Computed values

Compound  Space group  Case  Theory  Volume [Å³ per atom]  observed
Ni$_{2}$ZrMg  Immm  -  r2SCAN+rVV10  14.8  -
Ag$_{3}$NiBa$_{2}$Si$_{2}$  P3m1  at 4 GPa  PBEsol  21.7  -
V$_{4}$Y$_{3}$GdO$_{16}$  C222  -  r2SCAN+U  13.4  -
Mo$_{3}$Nb$_{4}$Ti$_{2}$  P$\bar{3}$m1  -  r2SCAN  16.8  -
Pt$_{6}$Ca$_{2}$Si  C2/m  -  r2SCAN  17.6  -
ordered Ga$_{0.5}$Al$_{0.5}$N  P$\bar{4}$m2  at 7.5 GPa  PET-MAD-S 1.6+D3(BJ) (machine-learned potential)  10.4  -
C$_{12}$H$_{15}$NO$_{2}$  P2$_{1}$  -  r2SCAN+rVV10  8.1  -
BaPtGaSn2  Imm2  -  HSE06  25.4  -
PtSe4  P21/c  -  r2SCAN+rVV10  22.8  -
AlWGe  Fdd2  -  r2SCAN  14.9  -
MnNaSb  P4/nmm  -  r2SCAN  24.6  -
Ni$_{9}$Cr$_{2}$Ge  P4/mmm  -  r2SCAN  11.0  -
Pd$_{8}$Pt$_{2}$NbTa  C2/m  -  MACE-MPA-0 (machine-learned potential)  15.7  -
Cu$_{5}$Au$_{3}$  Cmmm  -2.4% biaxial strain in the (001) plane  r2SCAN  13.6  -
bismuth oxyselenide (Bi$_{2}$O$_{2}$Se)  I4/mmm  -  AM05  18.3  volume 18.49 Å³/atom (diffraction)
W3Pd2  I4/mmm  +2% biaxial strain in the (110) plane  HSE06  15.3  -
scheelite-type ScVO4  I41/a  -  r2SCAN+rVV10  10.3  ScVO4 (I41/amd): volume 11.79 Å³/atom (296 K, diffraction)
Ni$_{6}$PtCoSi$_{8}$  Pm  -2% biaxial strain in the (001) plane  PBEsol  12.0  -
Rh$_{3}$Te$_{4}$  C2/m  -  PBEsol  21.4  -
CoGa2O4  P4122  -  r2SCAN  10.2  -
hafnium triiodide (HfI$_{3}$)  P6$_{3}$/mcm  -  r2SCAN+rVV10  37.1  -
Al$_{3}$Pd$_{4}$Ca  R$\bar{3}$m  -  r2SCAN  16.9  -
Zn$_{6}$ZrY$_{5}$  Immm  -  PBEsol  21.0  -
RuYLa  I4mm  -  r2SCAN+rVV10  26.9  -